Calculated properties

ZrTiGa (space group P4/nmm) / DFT (r2SCAN) / shear modulus 67.6 GPa / Young's modulus 171 GPa / Poisson ratio 0.26 / density 6.18 g/cm³ / hydrostatic bulk modulus 118 GPa / universal anisotropy index 1.7
Na2Cu2HfS4 (space group C2/m, #12) / r²SCAN+rVV10 / shear modulus 25 GPa / Young's modulus 66 GPa
Ba2Zn3Si4 (space group C2/m, #12) / DFT (r2SCAN) / shear modulus 40.7 GPa / Young's modulus 100 GPa / Poisson ratio 0.23 / density 5.00 g/cm³ / hydrostatic bulk modulus 61.2 GPa
PrOs4Sb12 (space group Im-3) / DFT (r2SCAN) / shear modulus 61.0 GPa / Young's modulus 154 GPa / Poisson ratio 0.27 / density 9.55 g/cm³ / hydrostatic bulk modulus 110 GPa / universal anisotropy index 0.40
Ca2AlSi (space group Amm2, #38) / DFT (r2SCAN) / shear modulus 36.1 GPa / Young's modulus 86.2 GPa / Poisson ratio 0.19 / density 2.16 g/cm³ / hydrostatic bulk modulus 46.5 GPa / universal anisotropy index 0.21
La2CoPdO6 (space group R-3) / r²SCAN+U / shear modulus 63.2 GPa / Young's modulus 168 GPa / Poisson ratio 0.33 / density 7.25 g/cm³ / hydrostatic bulk modulus 167 GPa / universal anisotropy index 0.21
Ti3P (space group P42/n, #86) / DFT (r2SCAN) / shear modulus 87 GPa / Young's modulus 220 GPa
black arsenic / r²SCAN+rVV10 / shear modulus 18.2 GPa / Young's modulus 45.9 GPa / Poisson ratio 0.26 / density 5.29 g/cm³ / hydrostatic bulk modulus 26.4 GPa / universal anisotropy index 5.2 [experimental value: density 5.577 g/cm³ (arsenolamprite (orthorhombic, black phosphorus type), calculated from X-ray cell, natural mineral); As (R-3m): Young's modulus 75.8 GPa, bulk modulus 41.2 GPa (single crystal, single-crystal X-ray diffraction in helium at room temperature)]
HfS3 (space group P21/m) / r²SCAN+rVV10 / shear modulus 28.4 GPa / Young's modulus 70.3 GPa / Poisson ratio 0.24 / density 5.58 g/cm³ / hydrostatic bulk modulus 39.3 GPa / universal anisotropy index 2.3 [experimental value: density 5.7 g/cm³]
Mn2NbV3(PO4)6 (space group P1, #1) / r²SCAN+U / shear modulus 52.7 GPa / Young's modulus 140 GPa / Poisson ratio 0.33 / density 3.40 g/cm³ / hydrostatic bulk modulus 135 GPa / universal anisotropy index 0.24
B5AsP4 (space group I-4m2, #119) / r²SCAN+rVV10 / shear modulus 166 GPa / Young's modulus 373 GPa
huntite-type ytterbium aluminum borate / DFT (r2SCAN) / shear modulus 82.5 GPa / Young's modulus 218 GPa / Poisson ratio 0.32 / density 4.55 g/cm³ / hydrostatic bulk modulus 196 GPa / universal anisotropy index 1.3 [experimental value: density 4.574 g/cm³]